Simulation summary

DD-RSH-CAM gives a Se-site vacancy in Ag4Hg3Sn2Se9 [P1, No. 1] (site 1a at -0.04 0.34 0.41) (remark: further charges may be stable) a transition level (0/2+) above E_v of 0.36 eV and a transition level (0/2+) below E_c of 0.86 eV.
HISS predicts that the (0 1 0) face of Pb6Se5 [C2/m, No. 12] (12.6 Å film) has a calculated electronic band gap of 0.51 eV.
r2SCAN gives Ti4AlC2Se [P-6m2, No. 187] a ρλ product along the least favorable axis of 63.1 ×10⁻¹⁶ Ω m².
r2SCAN predicts that CaCu2AlSi [Imm2, No. 44] (remark: metallic, and in good metals electrons carry most of the heat) has a bulk/shear modulus ratio of 1.98, a longitudinal elastic wave velocity (v_l) of 5.80 km/s, a transverse sound velocity of 3.19 km/s, a mean sound velocity v_m of 3.55 km/s, a Debye temperature of 412 K and an amorphous limit of the lattice thermal conductivity of 1.0 W/m-K.
r2SCAN+rVV10 predicts that Bi3SeBr7 [P3m1, No. 156] has a valence-band separation E_v1 − E_v2 of 0.09 eV.
r2SCAN predicts that Co2VGe [Fm-3m, No. 225] has an imaginary dielectric function ε_2 (interband only) at 3 eV of 33 and an imaginary dielectric function ε_2 (interband only) at 5 eV of 8.0.
r2SCAN with HSE06 band edges gives a Mo dopant on a Ta site in Ta2O5 [Cm, No. 8] (site 2a at 0.48 0 0.45) (remark: further charges may be stable) a full width at half maximum of the emission band at 300 K for hole capture at charge 0 of 0.68 eV.
BEEF-vdW predicts that Hf2Zr2C [P4mm, No. 99] (2 + 2 superlattice) has a formation enthalpy of -0.27 eV per atom.
r2SCAN predicts that Y2ScAlO [P4/mmm, No. 123] has a B_0 of 94 GPa.
r2SCAN gives MgCuP [Pnma, No. 62] an averaged Mg self-IFC of 78 N/m, an averaged Cu self-IFC of 61 N/m and an averaged P self-IFC of 139 N/m.
r2SCAN gives Hf2Ni [I4/mcm, No. 140] a shear modulus of elasticity of 24 GPa and a modulus of elasticity of 68 GPa.
r2SCAN gives La3CuAg2 [Cmmm, No. 65] a V_zz at the Cu nucleus of 1.54 ×10²¹ V/m², an asymmetry parameter of the electric field gradient at Cu of 0.95, a magnitude of C_Q(Cu) of 8.18 MHz, a highest Cu NQR frequency of 4.66 MHz, a V_zz at the Ag nucleus of -1.06 ×10²¹ V/m² and an asymmetry parameter of the electric field gradient at Ag of 0.19.
r2SCAN+rVV10 gives La4SiTeSe2 [P2/m, No. 10] a ρλ product along the least favorable axis of 29.7 ×10⁻¹⁶ Ω m².
r2SCAN+rVV10 predicts that BaRhGe [P4/nmm, No. 129] has a B_0 of 32 GPa.
r2SCAN predicts that ordered NiSb0.5As0.5 [Pbcm, No. 57] has a number of 3d electrons per nickel atom in filled states of 8.9, a mean energy of the filled nickel 3d states measured from the Fermi level of -2.37 eV, a number of 5s electrons per antimony atom in filled states of 1.7, a mean energy of the filled antimony 5s states measured from the Fermi level of -10.06 eV, a number of 5p electrons per antimony atom in filled states of 3.4 and a mean energy of the filled antimony 5p states measured from the Fermi level of -4.25 eV.
r2SCAN gives V3Ru3Ir2 [Pmmm, No. 47] a plasma frequency of 4.73 eV, a root-mean-square Fermi velocity of 3.63 ×10⁵ m/s, an electrical resistivity times electron MFP of 9.02 ×10⁻¹⁶ Ω m², a minimum plasma frequency of 4.45 eV, a Drude plasma energy (maximum over directions) of 5.11 eV and a ρλ product along the best axis of 8.32 ×10⁻¹⁶ Ω m².
isotropic Eliashberg theory in r2SCAN gives Ta2NbC3 [Immm, No. 71] a r2SCAN superconducting transition temperature from isotropic Eliashberg theory of 10.9 K.
LDA predicts that the (11-20) face of AgSb3 [R-3m, No. 166] (12.6 Å film) (remark: doubtful: it includes the strain energy of another functional's geometry) has a surface energy of 0.69 J/m².
r2SCAN predicts that Sr2Pd4AuGa3 [P-4m2, No. 115] has an unscreened free-carrier plasma energy ħω_p of 4.68 eV, a lowest unscreened intraband plasma energy over electric-field directions of 3.37 eV, a lowest plasmon energy of 11.44 eV, a plasmonic quality factor −ε_1/ε_2 at 633 nm of 0.90, a solar absorptance of an opaque sample of 32 % and a luminous transmittance T_lum for a 10 nm thin film of 40 %.
r2SCAN gives PdAlCr4S8 [I-4m2, No. 119] (at 600 K) a κ_L along a in a single 100 nm grain of 2.8 W/m-K, a lattice contribution to the thermal conductivity along b within one grain of size 100 nm of 2.8 W/m-K and a grain-interior phonon thermal conductivity parallel to c at 100 nm grain size of 2.4 W/m-K.
HSE06 predicts that TiTaIn2 [P4/mmm, No. 123] has a lowest Γ-point phonon frequency excluding acoustic modes (imaginary reported as negative) of 89.61 cm⁻¹.
r2SCAN gives SrCoGe3 [I4mm, No. 107] an average Bader charge of Sr of 1.35 e, an average Bader charge of Co of -0.40 e and an average Bader charge of Ge of -0.32 e.
r2SCAN gives BaV2P2 [I4/mmm, No. 139] a ρλ product along the least favorable axis of 157 ×10⁻¹⁶ Ω m².
Measurements on AlN (F-43m) find a smallest direct gap of 5.93 eV (film, spectroscopic ellipsometry). HSE06 gives rock-salt AlN (+2.4% shear strain between [110] and [001]) a calculated smallest valence-to-conduction band gap at the same k-point of 7.143 eV.
AM05 predicts that CuPt4 [I4/m, No. 87] has an electronic DOS in a window of about ±0.4 eV centered on the Fermi energy of 1.126 states/eV per atom.
r2SCAN+rVV10 predicts that NbBr3 [P-1] has a formation energy relative to the convex hull of 53 meV per atom, an atomization energy per atom of 3.85 eV per atom and a density of 5.07 g/cm^3.
r2SCAN gives Ta2V3C2N3 [P3m1] a density of 9.897 g/cm^3, an average nearest-neighbor distance ⟨d_NN⟩ of 2.116 angstrom, an a-axis length of 2.871 angstrom, a c lattice constant of 13.65 angstrom and a ⟨d⟩ from the V site to its 6 NNs of 2.105 angstrom.
r2SCAN+U gives CuFeO(PO4) [Pnma] (at 600 K) a frequency at 50% cumulative lattice thermal conductivity for 100 nm grains of 76 cm⁻¹ and a frequency at 90% cumulative lattice thermal conductivity for 100 nm grains of 254 cm⁻¹.
r2SCAN shifted to the HSE06 gap predicts that Cs3Sr2PuO6 [C2/m] has a threshold energy for direct absorption of 1 per micrometer of 4.29 eV, a calculated onset–gap separation (E_onset − E_gap) of 1.17 eV, a threshold energy for direct absorption of 10 per micrometer of 5.15 eV, an α_direct at λ = 589 nm of 0.00 per μm and a theoretical maximum power conversion efficiency of a 0.5 μm thick solar cell from direct absorption of 0.3 %.
r2SCAN predicts that Sr4PdCu3 [Pmm2, No. 25] has an electronic DOS in a window of about ±0.2 eV centered on the Fermi energy of 0.463 states/eV per atom.
r2SCAN gives La5Ga2Ge [I4/mcm] a magnitude of C_Q(Ge) of 15.5 MHz and a highest Ge NQR frequency of 2.59 MHz.
r2SCAN+rVV10 gives Fm-3m TiN(100) on R-3m RbLuSe2(10-14) (remark: this method failed a lab check: work of separation) an ideal work of separation (W_sep) of 0.738 J/m².